According to DFT-PBEsol, PuPd (Pnma) has a lattice constant b of 4.274 Å, a lattice constant c of 5.709 Å, a density of 13.40 g/cm³ and a mean distance to the nearest neighbour of 2.846 Å. In the lab, PuPd (Pnma) shows a = 7.036, b = 4.55, c = 5.663 Å (diffraction, on the paper's own axes) and a density of 12.65 g/cm³ (FeB type, X-ray density, X-ray diffraction).